DFT results

AgNa2S4U [P2/m, monoclinic]; HSE06 hybrid DFT; calculated energy band gap: 1.18 eV
Mn2O5Sr2(100) surface [Pbam, orthorhombic], top layer half a plane of O, then O and SrO; r²SCAN+U; outward displacement of the outermost O atoms relative to the slab centre: -0.48 Å
alpha-cristobalite GeO2 [P41212], +1.2% shear strain between [100] and [001]; DFT-LDA; calculated energy band gap: 3.50 eV [observed: unstrained GeO2 (rutile, P42/mnm): band gap 4.6 eV (single crystal, spectroscopic ellipsometry)]
GdB2 on AlGaN2(10-10); r²SCAN with HSE06 band edges (remark: this method failed its lab check; 4f levels left out); electron Schottky barrier: 1.46 eV; hole Schottky barrier: 2.72 eV
Ag5SbS4Br2 [Amm2]; r2SCAN meta-GGA; formation energy per atom: -0.27 eV/atom
BiPd8Pt2 [P-1, triclinic], neutral platinum vacancy (V_Pt), 33 atoms per supercell; DFT (PBEsol); density of states N(E) averaged over approximately E_F ± 0.4 eV: 1.208 states/eV per atom
GeSb2Sr5 [Pnma, orthorhombic]; r²SCAN+rVV10; V_zz(Ge): 7.81 ×10²¹ V/m²; (V_xx − V_yy)/V_zz at the Ge site: 0.79; size of the Ge NMR quadrupolar coupling C_Q: 37.0 MHz; position of the highest-frequency peak in the germanium NQR spectrum: 5.84 MHz; V_zz(Sb): 4.68 ×10²¹ V/m²; (V_xx − V_yy)/V_zz at the Sb site: 0.94
Cl3Er [C2/m, monoclinic]; r²SCAN+rVV10 (remark: without LO-TO splitting); highest phonon wavenumber at q = 0 (without LO–TO splitting): 272 cm^-1
IKO8V2 [C2/m, monoclinic]; r2SCAN meta-GGA; average Bader volume per K atom: 20.9 Å^3; average Bader volume per V atom: 7.9 Å^3; average Bader volume per I atom: 12.3 Å^3; average Bader volume per O atom: 17.8 Å^3
FeInO6Te [P4_2nm, tetragonal], T = 300 K; r²SCAN+U; phonon frequency below which 50% of the heat is carried for a grain size of 100 nm: 100 cm^-1; phonon frequency below which 90% of the heat is carried for a grain size of 100 nm: 217 cm^-1
PbGa2Cl2F6 [P-3m1]; r²SCAN+rVV10; electron effective mass m_n* (density of states): 0.96 m_e; N_c at 300 K: 2.4e+19 per cm³; energy of the next conduction band above the lowest one: 1.62 eV; hole effective mass: 35 m_e; valence band DOS mass: 29 m_e; valence band effective density of states N_v at 300 K: 3.9e+21 per cm³
scheelite HoO4V; r2SCAN meta-GGA; compression modulus: 164 GPa [observed: bulk modulus 160 GPa (powder, high-pressure XRD in argon)]
melt-quenched amorphous Si0.94Al0.06O1.743N0.152; a learned potential; density ρ: 2.287 g/cm^3; number density (ρ_N): 68.684 atoms/nm³; mean cationic coordination number: 3.992
BNa3P2 [P2_1/c, monoclinic], silicon incorporated on the phosphorus sublattice (Si_P), on the 4e position, fractional coordinates 0.0, 0.72, 0.36; r²SCAN with HSE06 band edges; unpaired electron number in the q = +1 state: 2; unpaired electron number in the q = 0 state: 1; unpaired electron number in the q = -1 state: 0.00
SiTe [Cm, monoclinic], conduction electrons; HSE06 with spin–orbit coupling; highest power factor normalised by the relaxation time at 300 K: 15 ×10¹⁰ W/(m K² s); highest power factor normalised by the relaxation time at 600 K: 41 ×10¹⁰ W/(m K² s); highest power factor normalised by the relaxation time at 900 K: 66 ×10¹⁰ W/(m K² s)
MgPd6Te [P4/mmm, tetragonal]; r2SCAN meta-GGA; avg. Im ε_inter for λ from 800 to 2500 nm: 45
C2PtRb2(10-10) surface [P-3m1, trigonal], top layer Rb, then PtC2; r2SCAN meta-GGA (remark: The ionisation energy lies outside the usual range, so it may be wrong); outward displacement of the outermost Rb atoms relative to the slab centre: -0.14 Å
GaGeMn [P4/nmm, tetragonal]; PBEsol+DMFT; max. long-lived d moment (PM state): 1.827 μB; max. d-shell μ_inst: 2.520 μB
MgO6Si2Zn [C2/c, monoclinic]; r2SCAN meta-GGA; compression modulus: 100 GPa
Pt3Si2Sr [P6/mmm, hexagonal]; DFT (PBEsol); G_Hill: 52.66 GPa; polycrystalline Young's modulus (Hill): 142.2 GPa; C11: 192.5 GPa; C12: 119.7 GPa; C13: 130.3 GPa; C33: 326.6 GPa
O8OsTc2 [P-3m1, trigonal]; r²SCAN+rVV10; in-plane (ab) hole effective mass: 0.40 m_e; effective mass of holes in the c direction: 3.4 m_e
BiGaPd2Zr2 [I-42d, tetragonal]; r2SCAN meta-GGA; modulus of rigidity (G): 53.3 GPa; modulus of elasticity in tension: 140 GPa; negative ratio of transverse to axial strain: 0.31; density ρ: 8.85 g/cm^3; bulk modulus (K): 122 GPa; Ranganathan–Ostoja-Starzewski anisotropy index: 0.18
orthorhombic CMo2, Mo 3d, reference: molybdenum, in space group 229; r2SCAN meta-GGA; binding energy relative to the Fermi level: 228.03 eV; binding energy shift ΔE_B: 0.13 eV; core-level shift in the initial-state approximation: 0.29 eV; screening contribution to the core-level shift: -0.16 eV
Hf3O8Sr2 [C2/m, monoclinic]; r2SCAN meta-GGA; single-crystal elastic constant C46: -1.6 GPa